{"compound": "CaY2Ni9", "space_group": "R-3m", "method": "r2SCAN meta-GGA", "yttrium 4d occupation number per atom": 2.4, "band center ε_4d − E_F of occupied Y states [eV]": -2.61, "nickel 3d occupation number per atom": 8.9, "band center ε_3d − E_F of occupied Ni states [eV]": -1.93}
{"compound": "PdInSb", "space_group": "P4/nmm", "method": "r2SCAN meta-GGA", "formation energy per atom [eV atom⁻¹]": -0.36}
{"compound": "cubic magnesium silicide", "expt.": "formation enthalpy = -67 kJ/mol", "method": "LAK", "formation energy per atom [eV atom⁻¹]": -0.15}
{"compound": "Ca3YMn4O12", "space_group": "Pm", "method": "r²SCAN+U", "net magnetization [μB per atom]": 0.65}
{"compound": "BaMnGaF7", "space_group": "C2/c", "method": "r²SCAN+U shifted to the HSE06 gap", "direct-transition absorption onset at α = 1 × 10⁴ cm⁻¹ [eV]": 6.43, "calculated optical absorption onset relative to E_g [eV]": 1.17, "direct-transition absorption onset at α = 10 × 10⁴ cm⁻¹ [eV]": 8.69, "α_dir(589 nm) [per μm]": 0.00, "limiting efficiency of a 0.5-micrometre-thick solar cell based on the direct absorption spectrum [%]": 0.0}
{"compound": "Ni9InGa2", "space_group": "P4/mmm", "method": "r²SCAN + spin-orbit coupling", "total spin magnetisation (μ₀M_spin) [T]": 0.24}
{"compound": "(11-20)-oriented Sc4C2SbTe surface", "space_group": "P-6m2", "system": "d_slab = 3.4 Å", "method": "GGA-PBEsol", "work function [eV]": 3.06}
{"compound": "Hf2Ti2Fe3Ir", "space_group": "P4mm", "system": "m/n superlattice, m = 2, n = 2", "method": "PET-OMat-S (machine-learned potential)", "Debye temperature from elastic constants [K]": 329.3}
{"compound": "Ta3InB2", "space_group": "P63/mmc", "method": "r2SCAN meta-GGA", "mean imaginary part of the interband dielectric function from 800 to 2500 nm": 28}
{"compound": "AgOF2", "space_group": "C2", "method": "r²SCAN+rVV10 shifted to the HSE06 gap", "long-wavelength refractive index": 1.74, "high-frequency dielectric constant": 3.01, "real refractive index (589 nm)": 1.91, "birefringence in the long-wavelength limit": 0.433, "589 nm birefringence": 0.639, "direct-transition absorption onset at α = 1 × 10⁴ cm⁻¹ [eV]": 2.55}
{"compound": "Ti3W2O12", "space_group": "Pbcn", "method": "r²SCAN shifted to the HSE06 gap", "long-wavelength refractive index": 2.06, "high-frequency dielectric constant": 4.22, "real refractive index (589 nm)": 2.14, "birefringence in the long-wavelength limit": 0.019, "589 nm birefringence": 0.024, "Abbe's number": 16}
{"compound": "ZnTiW(PO4)3", "space_group": "R3c", "method": "r²SCAN+U", "in-plane (ab) hole effective mass [m_0]": 5.9, "hole mass parallel to the c-axis [m_0]": 5.8}